Computed values

Formula; Space group; System; Method; Remark; Top optical phonon [cm⁻¹]; observed
tetragonal AsCl4FFr2O; I4mm; under uniaxial strain of -1.6% in the [001] direction; HSE06 hybrid DFT; without LO-TO splitting; 871; -
Bi2CrInO6; R3; -; r2SCAN meta-GGA; without LO-TO splitting; 662; -
tetragonal N2OTi2; I4/mmm; in the Zr2N2O lattice; r2SCAN meta-GGA; without LO-TO splitting; 480; -
monoclinic ordered AuIn0.5Ga0.5SeTe; C2; -; PET-OMat-S (machine-learned potential); without LO-TO splitting; 205; -
tetragonal F6Li2Ru; P4_2/mnm; -; r2SCAN meta-GGA; without LO-TO splitting; 643; -
rock-salt zinc selenide; -; under biaxial strain of +3% in the (001) plane, other dimensions fixed; DFT-LDA; without LO-TO splitting; 101; unstrained ZnSe (zinc blende, F-43m): highest zone-centre phonon = 205 cm⁻¹ (powder, 300 K, Raman scattering)
trigonal CdMgS3Sn; P3m1; -; PET-OMat-S (machine-learned potential); without LO-TO splitting; 278; -
cubic BaCdPt4; F-43m; under biaxial strain of +2% in the (001) plane, other dimensions fixed; r2SCAN meta-GGA; without LO-TO splitting; 175; -
Ba2AuAs; R3m; -; MACE-MPA-0 (machine-learned potential); without LO-TO splitting; 120; -
tetragonal Be2Cd3S3Te2; I-4m2; -; r2SCAN meta-GGA; without LO-TO splitting; 491; -
Ba2Cu; I4/mmm; -; r2SCAN meta-GGA; without LO-TO splitting; 102; -
tetragonal Cl2I2MgRb2; I4/mmm; -; DFT (PBEsol); without LO-TO splitting; 220; -
cubic Ag3F8Hf; Pm-3m; -; r2SCAN meta-GGA; "has imaginary modes; without LO-TO splitting"; 509; -
monoclinic BiSbTe5; Cm; under uniaxial strain of -2% in the [010] direction; rVV10; without LO-TO splitting; 161; -
NaAgLiSb; P63mc; +0.5% biaxial strain in the (0001) plane; r2SCAN meta-GGA; without LO-TO splitting; 321; -
1T-titanium disulfide; P-3m1; under uniaxial strain of -1% in the [11-20] direction; DFT-LDA; without LO-TO splitting; 395; -
tetragonal Ge2InLa2; P4/mbm; -; r2SCAN meta-GGA; without LO-TO splitting; 217; -
monoclinic O9V2Zn4; P2_1; -; r²SCAN+U; without LO-TO splitting; 971; -
orthorhombic Al2W; Cmcm; -; MACE-MPA-0 (machine-learned potential); without LO-TO splitting; 382; -
trigonal AsGa2N; P3m1; (11-20) in-plane biaxial strain of +0.5%; r2SCAN meta-GGA; without LO-TO splitting; 618; -
rhombohedral Cr3MoNb2; R-3m; (0001) in-plane biaxial strain of -1%; DFT (PBEsol); without LO-TO splitting; 406; -
cadmium telluride (CdTe); -; -; r²SCAN+rVV10; without LO-TO splitting; 140; highest zone-centre phonon = 141 cm⁻¹ (Raman scattering)
skutterudite CeOs4P12; -; -; r2SCAN meta-GGA; without LO-TO splitting; 452; -
tetragonal AlAs4BGa2; P-42m; -; DFT (PBEsol); without LO-TO splitting; 529; -
wolframite-type MgMoO4; P2/c; -; r2SCAN meta-GGA; without LO-TO splitting; 903; -
PbSiO4; C2221; -; DFT (PBEsol); without LO-TO splitting; 973; -
sodalite-type Mg4N12P6S; -; -; MACE-MPA-0 (machine-learned potential); without LO-TO splitting; 1147; -
FeAuBi3; P21/m; -; DFT (PBEsol); without LO-TO splitting; 246; -
tetragonal ordered AlSb0.5As0.5; I-42d; -; HSEsol; without LO-TO splitting; 373; -
ThOS; P4/nmm; -; r2SCAN meta-GGA; without LO-TO splitting; 484; -
tetragonal HfN3NbTi; I4mm; pressure: 4.5 GPa; SevenNet-0 (machine-learned potential); without LO-TO splitting; 640; -
zinc-blende InAs; F-43m; -; SCAN; without LO-TO splitting; 210; highest zone-centre phonon = 221.8 cm⁻¹ (polycrystal, 295 K, micro-Raman)